Calculated properties

Q: What does r2SCAN+U give for Mg4CoFe10O20 [C2/c]?
A: The crystallographic density D_x is 4.65 g/cc and the ΔE vs. competing phases is 7 meV/atom.

Q: What does rVV10 give for C4H5N3O2 [P1] (at 2 GPa) (remark: doubtful: it relaxed to a cell whose proportions differ from the given one's by over 8%)?
A: The V/N is 8.5 Å³/atom.
Experiment gives C4H5N3O2 (P1) at ambient pressure a volume of 9.69 Å³/atom (105 K, diffraction).

Q: What does r2SCAN give for Y4Rh3Cu [P4/mmm]?
A: The Y 4d PDOS per atom integrated over occupied states is 2.1, the occupied Y 4d band center relative to the Fermi level is -2.43 eV, the Rh 4d PDOS per atom integrated over occupied states is 8.4, the occupied Rh 4d band center relative to the Fermi level is -2.46 eV, the Cu 3d PDOS per atom integrated over occupied states is 9.7 and the occupied Cu 3d band center relative to the Fermi level is -3.30 eV.

Q: What does HSE06 give for Cr(OH)3 [R-3]?
A: The largest unsigned sphere-projected magnetic moment among chromium sites is 2.50 Bohr magnetons.

Task: estimate the PBE0 result for a complex of Y replacing Zr and Al replacing Zr (Y_Zr–Al_Zr) in m-zirconia.
Answer: binding energy of the complex (Al_Zr[1-] + Y_Zr[1-] ⇌ (Al_Zr-Y_Zr)[2-], energy cost of separating the pair) 0.09 eV

Q: What does r2SCAN give for A15 Ta3Ge?
A: The σ_abs/V for a small spherical nanoparticle in water at λ = 400–700 nm is 11 μm²/μm³ and the σ_abs/V for a small spherical nanoparticle in water at λ = 700–1350 nm is 4.3 μm²/μm³.

Q: What does r2SCAN give for U3NpOs2 [Cm]?
A: The U 6d PDOS per atom integrated over occupied states is 2.7, the occupied U 6d band center relative to the Fermi level is -2.96 eV, the U 5f PDOS per atom integrated over occupied states is 3.1, the occupied U 5f band center relative to the Fermi level is -1.20 eV, the Np 6d PDOS per atom integrated over occupied states is 2.5 and the occupied Np 6d band center relative to the Fermi level is -2.98 eV.

Task: estimate the HSE06 result for Tl3Ce3PaS8 [R-3m].
Answer: calculated smallest direct band-gap energy E_g,dir 1.95 eV

Q: What does r2SCAN give for MnRh2S4 [Fd-3m] (evaluated at temperature T = 300 K)?
A: The frequency at which the normalised accumulated lattice thermal conductivity reaches 50% is 61 1/cm and the frequency at which the normalised accumulated lattice thermal conductivity reaches 90% is 117 1/cm.

Task: estimate the HISS result for Sn2STe3 [Cm].
Answer: calculated energy gap 0.90 eV

Q: What does r2SCAN give for Ba2ZnMoO6 [R-3m]?
A: The total magnetic moment per atom is 0.00 μB/atom.

Q: What does r2SCAN+rVV10 give for C8H8Cl2O4S [P-1]?
A: The V_zz at the S nucleus is -25.1 ×10²¹ V/m², the sulfur electric field gradient (EFG) asymmetry parameter is 0.69, the S quadrupolar coupling constant C_Q (absolute value) is 42.2 MHz and the highest nuclear quadrupole resonance frequency of sulfur is 22.7 MHz.

Q: What does r2SCAN give for ZrAuAl [P-62m]?
A: The maximum ρλ over the transport axes is 108 ×10⁻¹⁶ Ω m².

Task: estimate the r2SCAN result for Cd2Zn2Se3Te [R3m].
Answer: softest optical mode frequency at q = 0 (negative if unstable) 29.19 1/cm

Q: What does r2SCAN+rVV10 give for Ca3Bi2Te6 [R-3m] (evaluated at temperature T = 300 K)?
A: The frequency at which the normalised accumulated lattice thermal conductivity reaches 50% is 35 1/cm and the frequency at which the normalised accumulated lattice thermal conductivity reaches 90% is 78 1/cm.

Task: estimate the r2SCAN result for YPd4Au3 [Pmma].
Answer: shear modulus G 39.4 GPa, Young's modulus 109 GPa, Poisson's ratio 0.38, crystallographic density D_x 13.4 g/cc, inverse volume compressibility 145 GPa and elastic anisotropy index Aᵁ 0.48